{"formula": "amorphous Al54Y32Sr14 oxide", "xc": "r2SCAN+rVV10", "remark": "a learned potential made the glass", "phonon entropy Sph (T = 300 K) [k_B per atom]": 2.16, "zero-point energy (ZPE) [meV/atom]": 75.5}
{"formula": "SrMgNi8Sn4", "sg": "I422", "xc": "r²SCAN", "distance to the convex hull [meV/atom]": 43, "crystal binding energy relative to isolated atoms [eV atom⁻¹]": 4.06, "total DOS at the Fermi energy [per eV per atom]": 0.52, "Sommerfeld constant without mass enhancement [mJ/(mol K²)]": 17.1, "calculated density [g/cc]": 7.75, "formation energy with SOC [eV atom⁻¹]": -0.221}
{"formula": "Y4Au3In", "sg": "P4/mmm", "xc": "r²SCAN", "distance to the convex hull [meV/atom]": 57, "crystal binding energy relative to isolated atoms [eV atom⁻¹]": 4.46, "total DOS at the Fermi energy [per eV per atom]": 0.56, "Sommerfeld constant without mass enhancement [mJ/(mol K²)]": 10.64, "calculated density [g/cc]": 9.19, "formation energy with SOC [eV atom⁻¹]": -0.838}
{"formula": "CaMg2S3", "sg": "P-3m1", "xc": "r²SCAN", "heat capacity Cv at 50 K [J/(mol K)]": 19.2, "heat capacity Cv at 100 K [J/(mol K)]": 72.6, "heat capacity Cv at 200 K [J/(mol K)]": 121.8, "heat capacity Cv at 298 K [J/(mol K)]": 136.2, "heat capacity Cv at 600 K [J/(mol K)]": 145.8, "heat capacity Cv at 1000 K [J/(mol K)]": 148.2}
{"formula": "La2NiAgZn", "sg": "P21/m", "case": "(010) surface, 6.7 Å film", "xc": "PBEsol+DMFT", "coefficient of the T-linear term in the electronic heat capacity [mJ/(mol K²)]": 9.660}
{"formula": "BaLaPtTe3", "sg": "Cmcm", "xc": "r2SCAN+rVV10", "distance to the convex hull [meV/atom]": 121, "crystal binding energy relative to isolated atoms [eV atom⁻¹]": 4.80, "total DOS at the Fermi energy [per eV per atom]": 0.50, "Sommerfeld constant without mass enhancement [mJ/(mol K²)]": 7.02, "calculated density [g/cc]": 7.30, "formation energy with SOC [eV atom⁻¹]": -1.435}
{"formula": "Dy2Rh3Ge5", "sg": "Ibam", "xc": "r²SCAN", "distance to the convex hull [meV/atom]": 0.0, "total DOS at the Fermi energy [per eV per atom]": 0.45, "Sommerfeld constant without mass enhancement [mJ/(mol K²)]": 10.6, "calculated density [g/cc]": 9.39}
{"formula": "ordered BaSb0.5As0.5", "sg": "Cm", "xc": "r2SCAN+rVV10", "distance to the convex hull [meV/atom]": 71, "crystal binding energy relative to isolated atoms [eV atom⁻¹]": 3.78, "total DOS at the Fermi energy [per eV per atom]": 0.02, "Sommerfeld constant without mass enhancement [mJ/(mol K²)]": 0.12, "calculated density [g/cc]": 5.39, "formation energy with SOC [eV atom⁻¹]": -1.202}
{"formula": "NiInS2", "sg": "Cc", "xc": "r²SCAN", "distance to the convex hull [meV/atom]": 84, "crystal binding energy relative to isolated atoms [eV atom⁻¹]": 3.78, "total DOS at the Fermi energy [per eV per atom]": 0.20, "Sommerfeld constant without mass enhancement [mJ/(mol K²)]": 1.92, "calculated density [g/cc]": 4.79}
{"formula": "Sr2AgAu4Al3", "sg": "P-4m2", "xc": "r²SCAN", "distance to the convex hull [meV/atom]": 45, "crystal binding energy relative to isolated atoms [eV atom⁻¹]": 3.70, "total DOS at the Fermi energy [per eV per atom]": 0.42, "Sommerfeld constant without mass enhancement [mJ/(mol K²)]": 9.9, "calculated density [g/cc]": 8.78, "formation energy with SOC [eV atom⁻¹]": -0.625}
{"formula": "lithium nitridotungstate (Li6WN4)", "sg": "P42/nmc", "xc": "r²SCAN", "heat capacity Cv at 50 K [J/(mol K)]": 12, "heat capacity Cv at 100 K [J/(mol K)]": 47, "heat capacity Cv at 200 K [J/(mol K)]": 135, "heat capacity Cv at 298 K [J/(mol K)]": 189, "heat capacity Cv at 600 K [J/(mol K)]": 248, "heat capacity Cv at 1000 K [J/(mol K)]": 264}
{"formula": "La2NiGe3", "sg": "P6/mmm", "xc": "r²SCAN", "distance to the convex hull [meV/atom]": 0.0, "crystal binding energy relative to isolated atoms [eV atom⁻¹]": 4.90, "total DOS at the Fermi energy [per eV per atom]": 0.41, "Sommerfeld constant without mass enhancement [mJ/(mol K²)]": 5.82, "calculated density [g/cc]": 6.90}
{"formula": "Mg3Hf5", "sg": "Pmm2", "xc": "r²SCAN", "distance to the convex hull [meV/atom]": 69, "crystal binding energy relative to isolated atoms [eV atom⁻¹]": 4.55, "total DOS at the Fermi energy [per eV per atom]": 0.65, "Sommerfeld constant without mass enhancement [mJ/(mol K²)]": 12.24, "calculated density [g/cc]": 9.02, "formation energy with SOC [eV atom⁻¹]": 0.064}
{"formula": "RuAl2", "sg": "I4/mmm", "xc": "PBEsol+DMFT", "coefficient of the T-linear term in the electronic heat capacity [mJ/(mol K²)]": 0.648}
{"formula": "InAlSb2", "sg": "P-4m2", "xc": "first-order quasi-harmonic phonons in HSE06 (with r2SCAN's k-mesh correction)", "Reuss bulk modulus BR at 300 K (HSE06) [GPa]": 48.9, "mean linear thermal expansion coefficient from 300 to 1000 K calculated with HSE06 [10⁻⁶/K]": 5.6, "coefficient of linear thermal expansion αL at 300 K, averaged over directions (HSE06 hybrid functional) [10⁻⁶/K]": 5.1, "HSE06-calculated mean Grüneisen constant at 300 K": 0.63, "specific heat at constant pressure at 300 K calculated with HSE06 [J/(mol K)]": 94.0, "isochoric temperature derivative of pressure at 300 K from the HSE06 hybrid functional [MPa/K]": 0.76}
{"formula": "Ba2Ag4SbAs3", "sg": "P-4m2", "xc": "r²SCAN", "distance to the convex hull [meV/atom]": 37, "crystal binding energy relative to isolated atoms [eV atom⁻¹]": 3.23, "total DOS at the Fermi energy [per eV per atom]": 0.31, "Sommerfeld constant without mass enhancement [mJ/(mol K²)]": 7.3, "calculated density [g/cc]": 7.18, "formation energy with SOC [eV atom⁻¹]": -0.556}
{"formula": "Ag3Sb with copper occupying 4 out of 18 silver sites", "xc": "r²SCAN", "volumetric change from elements to compound [%]": -5.59, "formation enthalpy [eV/atom]": 0.0858, "formation energy relative to competing phases [eV/atom]": 0.086}
{"formula": "CaLa2ZnN", "sg": "P4/mmm", "xc": "r2SCAN+rVV10", "distance to the convex hull [meV/atom]": 55, "crystal binding energy relative to isolated atoms [eV atom⁻¹]": 4.16, "total DOS at the Fermi energy [per eV per atom]": 0.79, "Sommerfeld constant without mass enhancement [mJ/(mol K²)]": 9.30, "calculated density [g/cc]": 5.33}
{"formula": "monoclinic nickel diphosphide (NiP2)", "xc": "r²SCAN", "min. optical phonon freq. at Γ (imag. as negative) [cm-1]": 121.1, "mean coefficient of linear thermal expansion at T = 300 K [10⁻⁶/K]": 3.956, "Grüneisen constant γ at 300 K": 0.521, "Cp at 300 K [J/(mol K)]": 61.80, "S(298.15 K) [J/(mol K)]": 61.71, "experimental value": "standard entropy = 73.3 J/(mol K) (298 K); NiP2 (cubic pyrite type, Pa-3): heat capacity = 66.96 J/(mol K) (ceramic, 303.64 K, calorimetry with 4He cooling)"}
{"formula": "Ca2CuAu3", "sg": "Fmmm", "xc": "r²SCAN", "distance to the convex hull [meV/atom]": 47, "crystal binding energy relative to isolated atoms [eV atom⁻¹]": 3.68, "total DOS at the Fermi energy [per eV per atom]": 0.30, "Sommerfeld constant without mass enhancement [mJ/(mol K²)]": 4.32, "calculated density [g/cc]": 9.33, "formation energy with SOC [eV atom⁻¹]": -0.629}
{"formula": "Co2HfZr2S8", "sg": "C2/m", "case": "at the lattice parameters of Mn2HfZr2S8", "xc": "PBEsol+DMFT", "coefficient of the T-linear term in the electronic heat capacity [mJ/(mol K²)]": 51.90}
{"formula": "CaPd2GeSi", "sg": "P4/nmm", "xc": "r²SCAN", "distance to the convex hull [meV/atom]": 35, "crystal binding energy relative to isolated atoms [eV atom⁻¹]": 4.50, "total DOS at the Fermi energy [per eV per atom]": 0.45, "Sommerfeld constant without mass enhancement [mJ/(mol K²)]": 5.25, "calculated density [g/cc]": 6.49}
{"formula": "anti-CdI2-type Ti2O", "sg": "P-3m1", "xc": "r²SCAN", "Cp(300 K) [J/(mol K)]": 63.3, "specific heat (300 K) [J g⁻¹ K⁻¹]": 0.567, "electronic heat capacity [J/(mol K)]": 0.6}
{"formula": "α-PbO2-type tin dioxide (SnO2)", "sg": "Pbcn", "xc": "r²SCAN", "lattice vibrational entropy at 50 K [J/(mol K)]": 2.4, "lattice vibrational entropy at 100 K [J/(mol K)]": 10.8, "lattice vibrational entropy at 200 K [J/(mol K)]": 32.4, "lattice vibrational entropy at 298 K [J/(mol K)]": 51.9, "lattice vibrational entropy at 600 K [J/(mol K)]": 95.7, "lattice vibrational entropy at 1000 K [J/(mol K)]": 132.0, "experimental value": "SnO2 (tetragonal, P42/mnm): standard entropy = 49 J/(mol K) (298.15 K)"}
{"formula": "Na2ScTiSe4", "sg": "P2/m", "xc": "PBEsol+DMFT", "coefficient of the T-linear term in the electronic heat capacity [mJ/(mol K²)]": 41.304}
{"formula": "Co3Ni4", "sg": "I4/mmm", "case": "under 4 GPa pressure", "xc": "PBEsol+DMFT", "coefficient of the T-linear term in the electronic heat capacity [mJ/(mol K²)]": 128.87}
{"formula": "Sc2CoSb", "sg": "P21/m", "xc": "r²SCAN", "distance to the convex hull [meV/atom]": 117, "crystal binding energy relative to isolated atoms [eV atom⁻¹]": 4.44, "total DOS at the Fermi energy [per eV per atom]": 0.05, "Sommerfeld constant without mass enhancement [mJ/(mol K²)]": 0.52, "calculated density [g/cc]": 5.66, "formation energy with SOC [eV atom⁻¹]": -0.612}
{"formula": "LiIrIn2", "sg": "Fm-3m", "xc": "PET-MAD, by thermodynamic integration", "uMLIP-predicted melting point [K]": 1275, "heat of fusion by a universal potential [kJ/mol]": 90.4, "ΔV/V on melting (uMLIP) [%]": 16.5}
{"formula": "CeUSbN2", "sg": "I4mm", "xc": "r²SCAN", "distance to the convex hull [meV/atom]": 0.0, "crystal binding energy relative to isolated atoms [eV atom⁻¹]": 5.86, "total DOS at the Fermi energy [per eV per atom]": 0.06, "Sommerfeld constant without mass enhancement [mJ/(mol K²)]": 0.65, "calculated density [g/cc]": 9.04, "formation energy with SOC [eV atom⁻¹]": -1.588}
{"formula": "MoGaB4", "sg": "Immm", "xc": "PBEsol+DMFT", "coefficient of the T-linear term in the electronic heat capacity [mJ/(mol K²)]": 5.874}
{"formula": "rock-salt hafnium carbide (HfC)", "xc": "PET-OMAD-S (machine-learned potential)", "mean coefficient of linear thermal expansion at T = 300 K [10⁻⁶/K]": 6.545, "Grüneisen constant γ at 300 K": 1.716, "Cp at 300 K [J/(mol K)]": 38.74, "S(298.15 K) [J/(mol K)]": 41.92, "experimental value": "linear thermal expansion coefficient = 6.59 10⁻⁶/K (fcc), heat capacity = 37.4 J/(mol K) (B1), standard entropy = 9.85 cal/(mol K) (298 K)"}
{"formula": "Ba2AgIn3Sn4", "sg": "P-4m2", "xc": "r²SCAN", "distance to the convex hull [meV/atom]": 41, "crystal binding energy relative to isolated atoms [eV atom⁻¹]": 3.15, "total DOS at the Fermi energy [per eV per atom]": 0.32, "Sommerfeld constant without mass enhancement [mJ/(mol K²)]": 7.6, "calculated density [g/cc]": 6.57, "formation energy with SOC [eV atom⁻¹]": -0.431}